First-principles data

Task: estimate the r²SCAN result for AlMg3Ni2 in Fd-3m, #227.
Answer: formation energy -0.32 eV per atom

Task: estimate the G₀W₀@r2SCAN (with r2SCAN's spin-orbit coupling added) result for In3O4P in P63, #173.
Answer: calculated least direct gap by G0W0 with spin-orbit coupling 2.39 eV and calculated excess of the least direct gap over the band gap by G0W0 with spin-orbit coupling 0.94 eV

Q: What does PET-OMat-S (machine-learned potential) give for GePdPt in I-4m2, #119?
A: The formation energy is -0.44 eV per atom.

Task: estimate the HSE06@PBE result for ordered Ga0.5Al0.5As in I-42d, #122 (at the lattice parameters of GaAlP2).
Answer: calculated smallest direct gap 1.850 eV

Q: What does r²SCAN give for CsF6LaRb2 in R3, #146?
A: The calculated least direct gap is 6.78 eV.

Q: What does DD-r2SCANH with spin-orbit coupling give for CuMoTe2Cl in P-3m1?
A: The excess of the least direct gap over the band gap by DD-r2SCANH is 0.04 eV.

Task: estimate the r2SCAN+rVV10 result for Cs2F2H4Zr in I4/mmm, #139.
Answer: density 3.37 g/cm³, energy above competing phases 182 meV/atom and cohesive energy 3.41 eV/atom

Task: estimate the r²SCAN result for Bi2SeS2 in P-3m1.
Answer: net magnetic moment 0.00 μB per atom

Q: What does HSE06 give for Br6ReV in P-31m, #162?
A: The band gap by HSE06 is 1.34 eV.

Task: estimate the r²SCAN result for Hf2NZr in Cmmm, #65.
Answer: density 10.87 g/cm³, cohesive energy 6.84 eV/atom and states at Fermi level 0.40 per eV per atom

Q: What does PBEsol give for Ca2ZnN2 in I4/mmm (at 4 GPa)?
A: The calculated band gap is 0.56 eV.
As measured, Ca2ZnN2 (crystalline Ca2ZnN2, I4/mmm) at ambient pressure has a band gap of 1.6 eV (powder).

Q: What does PBE+U give for F7Fe2Rb in Cmmm, #65?
A: The net magnetic moment is 0.00 μB per atom.